Pd3Au (Cmmm) was studied in EAM (force field), where its V/N equals 15.3 Å3/atom.
Nb5Ti5Si6 (Amm2) was studied in DFT (r2SCAN), where its ρ equals 5.82 g/cm^3.
C26H12N4S2 (P-1) was studied in r²SCAN+rVV10, where its distance to the convex hull equals 312 meV atom⁻¹, its cohesive energy (E_coh) equals 5.60 eV/atom and its ρ equals 1.55 g/cm^3.
Cu2TlKCl4 (0 1 0) (I222) (18.4-Å-thick slab) was studied in DFT (r2SCAN), where its surface energy γ equals 0.20 J/m^2.
Within hybrid DFT (HSE06), PaAc2KSe6 (R3) is found to have a calculated Eg of 2.90 eV.
Within DFT (r2SCAN), LaZrZn4 (P6/mmm) is found to have an unscreened Drude plasma energy of 3.18 eV, a smallest eigenvalue of the unscreened plasma frequency tensor of 1.27 eV, an energy of the lowest plasmon mode of 13.08 eV, an opaque-surface solar absorptance α_sol of 45 %, a luminous transmittance of a 10 nm thick film of 26 % and a hyperbolic spectral bandwidth Δ(ħω) of 0.00 eV.
Within DFT (r2SCAN), Co3FeP4 (Pm) is found to have a 3d orbital population per Fe atom (occupied states) of 7.1, a centre of gravity of the occupied Fe 3d states with respect to the Fermi energy of -2.42 eV, a 3d orbital population per Co atom (occupied states) of 8.0, a centre of gravity of the occupied Co 3d states with respect to the Fermi energy of -2.75 eV, a 3p orbital population per P atom (occupied states) of 3.5 and a centre of gravity of the occupied P 3p states with respect to the Fermi energy of -5.52 eV.
Within r²SCAN shifted to the HSE06 gap + spin-orbit coupling, SnPbTe2 (R3m) is found to have a RI at 589 nm (polarization ⊥ c) of 4.90 and a nc(589 nm) of 4.59.
Within DFT (r2SCAN), GaAu3Pd4 (I4/mmm) is found to have a mean interband ε″ (800–2500 nm) of 58.
divanadium hydride (I4_1/amd) was studied in DFT (r2SCAN), where its volume-specific absorption cross-section σ_abs/V of a small sphere in H₂O (400–700 nm) equals 10 μm²/μm³ and its volume-specific absorption cross-section σ_abs/V of a small sphere in H₂O (700–1350 nm) equals 4.8 μm²/μm³.
Within DFT (r2SCAN), B2 RhHo is found to have an Im ε_inter at ħω = 3 eV of 8.0 and an Im ε_inter at ħω = 5 eV of 12.
Within DFT (r2SCAN), BaMo4O16P2 (I-42m) is found to have a ΔHf of -2.38 eV/atom.
Within a search for hops corrected in HSE06 (with a learned potential, which alone relaxed some or all structures), PaDyO4 (I4_1/a) (ion: H, by: interstitial, directions: 3) (remark: here with no correction for the supercell's size) is found to have a 3D migration barrier of interstitial H (HSE06) of 0.36 eV.
The (001) surface of KAlSb4 (Pnma) was studied in r²SCAN+rVV10, where its surface energy γ equals 0.56 J/m^2.
ZnPd2La2 (P4/mbm) was studied in DFT (r2SCAN), where its unscreened Drude plasma energy equals 3.62 eV, its smallest eigenvalue of the unscreened plasma frequency tensor equals 3.49 eV, its energy of the lowest plasmon mode equals 11.07 eV, its localized surface plasmon resonance quality factor −ε1/ε2 at 633 nm equals 0.48, its opaque-surface solar absorptance α_sol equals 40 % and its luminous transmittance of a 10 nm thick film equals 34 %.
Ga2PtLa5 (Pbam) was studied in DFT (r2SCAN), where its worst-axis resistivity scaling figure of merit ρ0 × λ equals 35.3 ×10⁻¹⁶ Ω m².
Cr2Ti2HfN5 (R3m) (30% unlike-species pairs, R3m ordering) was studied in DFT (PBEsol) (remark: not the ground state), where its ρ equals 7.931 g/cm^3, its average nearest-neighbour interatomic distance equals 2.087 Å, its lattice constant a equals 3.029 Å and its c-axis length equals 70.86 Å.
Within hybrid DFT (HSE06), LaLuTiO5 (Pnma) is found to have a V/N of 14.1 Å3/atom.
Within r²SCAN+rVV10, C10H14CuN2O7S2 (P-1) is found to have a 2p orbital population per N atom (occupied states) of 3.6, a band center ε_2p − E_VBM of occupied N states of -5.30 eV, a 1s orbital population per H atom (occupied states) of 0.5, a band center ε_1s − E_VBM of occupied H states of -6.26 eV, a 3d orbital population per Cu atom (occupied states) of 9.3 and a band center ε_3d − E_VBM of occupied Cu states of -2.05 eV.
the Pa-3 RuTe2(100)/Pm-3m BaSnO3(100) interface was studied in r²SCAN+rVV10 with HSE06 band edges, where its barrier height for holes going from the film to the substrate equals 1.23 eV and its barrier height for electrons going from the substrate to the film equals -0.652 eV.
SnTi2CaO6 (Amm2) was studied in DFT (r2SCAN), where its shear modulus of elasticity equals 52.8 GPa, its Young's modulus equals 134 GPa, its Poisson's ratio σ equals 0.27, its ρ equals 4.54 g/cm^3, its modulus of hydrostatic compression equals 81.1 GPa and its universal anisotropy factor AU equals 1.6.
MnTaGaC (P-3m1) was studied in PBEsol+SOC, where its magnetization M equals 0.55 Bohr magnetons per atom.
Within DFT (r2SCAN), TaMn2Ni9 (P4/mmm) is found to have a Fermi-level DOS including spin-orbit effects of 0.49 per eV per atom and a cohesive energy per atom with spin-orbit coupling (SOC) of 4.83 eV/atom.
Within HSE06+D3(BJ), SiH3BrClF (Pnma) is found to have a calculated minimum vertical band gap of 3.743 eV.
strontium sulfate (P6_422) (at a temperature of 600 K) was studied in DFT (r2SCAN), where its κ_lat (a axis) equals 1.2 W/(m·K) and its κ_lat (b axis) equals 1.2 W/(m·K).
AlMgBa (I4/mmm) (uniaxial strain ∥ [110]: -1%) was studied in DFT (r2SCAN), where its average transverse strain equals 0.264 %.
A P self-interstitial (P_{i}) in cubic magnesium phosphide (at the chemical potential limit most favorable to the defect) was studied in r²SCAN with HSE06 band edges (remark: further charges may be stable), where its formation energy at the VBM for charge state +3 equals -0.49 eV, its formation energy at the VBM for charge state +2 equals 0.39 eV, its formation energy at the VBM for charge state +1 equals 1.10 eV, its formation energy at the VBM for charge state 0 equals 1.71 eV and its formation energy at the VBM for charge state -1 equals 3.25 eV.
Cu6Sn5 (C2/c) was studied in r²SCAN+rVV10, where its bulk modulus B0 equals 99 GPa. Measurements on it find a bulk modulus of 84.4 GPa (ultrasonic pulse-echo).
Within r²SCAN+rVV10 with HSE06 band edges, the P-3m1 MgBr2(0001)/Cmcm AgCuS(001) interface is found to have a barrier height for holes going from the film to the substrate of -3.16 eV and a barrier height for electrons going from the substrate to the film of 1.17 eV.
Ho12Pt7In (I4/mcm) was studied in DFT (r2SCAN), where its orbital-resolved DOS at EF for Ho 5d (eV⁻¹ per Ho atom) equals 0.69, its orbital-resolved DOS at EF for Pt 5d (eV⁻¹ per Pt atom) equals 0.10, its orbital-resolved DOS at EF for In 5s (eV⁻¹ per In atom) equals 0.023 and its orbital-resolved DOS at EF for In 5p (eV⁻¹ per In atom) equals 0.48.
Within DFT (r2SCAN), the interface between Sn3Ti and amorphous ZrO2 (remark: a learned potential made the glass; this method failed a lab check: effective work function on HfO₂) is found to have an effective metal work function of 4.076 eV.
Within hybrid DFT (HSE06), URaRbO4 (I4mm) is found to have a calculated Eg of 3.67 eV.